DFT results

formula & symmetry & case & method & result & measured \\
\hline
Ga$_2$Se$_5$ (gallium selenide) & No. 12 & (10$\bar{1}$) slab, a half-occupied layer of Se termination above Se and Se & r2SCAN+rVV10 & Se surface-atom displacement along the outward normal, referenced to the slab center -0.43 Å & - \\
CaY2SnO6 & R3 & - & r2SCAN & EFG V$_{zz}$ (Ca) 2.04 ×10²¹ V/m²; EFG asymmetry parameter η at the Ca site 0.00; size of the Ca NMR quadrupolar coupling C$_Q$ 2.01 MHz; highest-frequency Ca NQR line 0.431 MHz; EFG V$_{zz}$ (Sn) 1.19 ×10²¹ V/m²; EFG asymmetry parameter η at the Sn site 0.00 & - \\
β-InSe & - & +1.12% shear strain between [11-20] and [1-100] & B3LYP & computed direct gap E$_g$,dir 1.532 eV & unstrained InSe (P63/mmc): band gap = 1.27 eV (300 K, optical absorption) \\
ordered In$_{0.75}$Ga$_{0.25}$N & No. 8 & (001) slab, a half-occupied layer of In termination above In and N & r2SCAN & work function 4.6 eV & - \\